First-principles data

[vdW-DF2] AsSe₃Tl₃ (space group R3m): isotropic Poisson's ratio = 0.388, elastic constant C11 = 19.1 GPa, elastic constant C12 = 11.9 GPa, elastic constant C13 = 12.7 GPa [lab value: C11 = 33.9 GPa (acoustic velocity)]